DFT results

[hybrid DFT (HSE06)] monoclinic Ga3InO6 in Cm: ΔH_f = -1.8 eV atom⁻¹
[SOGGA] rhombohedral Ir3TiO8 in R-3: ΔH_f = -1.3 eV atom⁻¹
[DFT-PBEsol] cubic zinc silicate in Fd-3m: ΔH_f = -2.0 eV atom⁻¹ [measured: Zn2SiO4 (willemite, R-3): formation enthalpy -1584 kJ/mol, or -2.345 eV/atom (298 K)]
[DFT (r2SCAN)] hexagonal RhPuP in P63/mmc: ΔH_f = -1.2 eV atom⁻¹
[DFT (r2SCAN)] hexagonal PdCo6Rh in P-6m2: ΔH_f = 0.0 eV atom⁻¹
[r²SCAN+rVV10] monoclinic NpTmTl2Se4 in P2/m: ΔH_f = -1.5 eV atom⁻¹
[DFT (r2SCAN)] OsGa3 in P42/mnm: ΔH_f = -0.3 eV atom⁻¹ [measured: formation enthalpy -110 kJ/mol (298 K, direct synthesis calorimetry)]
[DFT (r2SCAN)] tetragonal MgLa2Si2 in P4/mbm, spin polarization neglected: ΔH_f = -0.7 eV atom⁻¹